Simulation summary

ZnSe, 2 GPa; DFT-PBEsol; average volume per atom: 21.7 A^3/atom; vs expt.: ZnSe (F-43m) at ambient pressure: volume = 22.55 Å³/atom (diffraction)
Li4Mg2GaAl [P-4m2]; DFT-r2SCAN; magnetization M: 0.00 Bohr magnetons per atom
Zr₃Sb [No. 82]; DFT-PBEsol; enthalpy of formation: -0.55 eV/atom
3R-TaSe₂, 2D slab, 4-layer-thick film; PBE+D3(BJ); cleaving energy: 0.60 J m⁻²
GaHg₂LiSe₄ [No. 82]; r2SCAN+rVV10; electron DOS mass: 0.13 mₑ; effective electron mass mn* in the direction of lowest mass: 0.13 mₑ; electron effective mass in the heaviest direction: 0.15 mₑ; splitting between the lowest and next conduction bands at the conduction band minimum: 2.04 eV; hole density-of-states effective mass: 2.29 mₑ; mh* along the lightest direction: 0.82 mₑ
alpha-cristobalite GeO2 [P41212]; DFT-PBEsol (remark: without LO-TO splitting); highest phonon wavenumber at q = 0 (without LO–TO splitting): 908 cm^-1; vs expt.: GeO2 (rutile-type, P42/mnm): highest zone-centre phonon = 873 cm⁻¹ (300 K, micro-Raman spectroscopy)
AgFe₃ [No. 221]; MACE-MPA-0 (machine-learned potential); enthalpy of formation: 0.34 eV/atom
Mo₇P₁₂O₄₃ [No. 12]; r2SCAN+U; enthalpy of formation: -2.33 eV/atom
Be₂MgAs₂ [No. 164]; SCAN (remark: without LO-TO splitting); highest phonon wavenumber at q = 0 (without LO–TO splitting): 478 cm^-1
LiBSnO₄ [No. 82]; PET-OMat-S (machine-learned potential); G_VRH: 41.45 GPa; Young's modulus (Voigt–Reuss–Hill average): 105.4 GPa; C11: 140.8 GPa; C12: 44.89 GPa; C13: 56.57 GPa; C33: 100.3 GPa
Rh₃Te₂ (100) surface [No. 63]; DFT-r2SCAN; work function φ: 4.73 eV
U₂KO₆ [No. 129]; r2SCAN+U; mass per unit volume: 6.69 g cm⁻³; energy above the convex hull of competing phases: 33 meV per atom
UBe₂O₅ [No. 166]; r2SCAN+rVV10; magnetization M: 0.00 Bohr magnetons per atom
Cu₆SbSn [No. 123]; DFT-PBE; density of electronic states g(E) within roughly 0.2 eV on either side of the Fermi level: 0.291 states/eV per atom
rock-salt RbBr [Fm-3m], at 4.5 GPa; HSE06@PBE; calculated lowest direct bandgap: 6.027 eV; vs expt.: RbBr (rocksalt, Fm-3m) at ambient pressure: band gap = 7.4 eV
SnSr₂Cl₆ [No. 189]; r2SCAN+rVV10; average volume per atom: 24.6 A^3/atom
K₂Dy₃O₁₀B₃ [No. 8]; DFT-PBEsol; max. thickness-shear k²: 28.8 %; maximum e31,f: 2.60 C/m2; (e31,f²/ε)_max: 30.9 GPa
Mg2Si [Fm-3m]; DFT-PBEsol; lowest optical-branch frequency at the BZ center (negative for an imaginary mode): 260.8 cm^-1; lattice thermal conductivity at 300 K, averaged over x, y and z: 10.43 W/(m·K); average κL at 300 K (isotopically pure): 11.04 W/(m·K); vs expt.: thermal conductivity = 7.78 W/(m K) (300 K)
80 nm-grained copper with Σ5(310) coincidence site lattice boundaries and an addition of 0.16% zirconium; PBE activation and segregation energies in a Korhonen-type stress, solute and void model; log₁₀ of the time to failure in hours: 6.36
TiAg₃LiSe₄ [No. 215]; r2SCAN+rVV10; average volume per atom: 24.9 A^3/atom
NiKCsF₆ [No. 216]; DFT-PBE; enthalpy of formation: -2.22 eV/atom
WCa₂O₅ [No. 33]; DFT-r2SCAN; enthalpy of formation: -2.95 eV/atom
Cd3SSe2 [P-3m1], In substituting for Cd (next to 6 Se), 1 in 12; revPBE+D3(BJ); substitutional energy: -0.29 eV
AgH₂F₄ [No. 14]; DFT-r2SCAN; enthalpy of formation: -1.50 eV/atom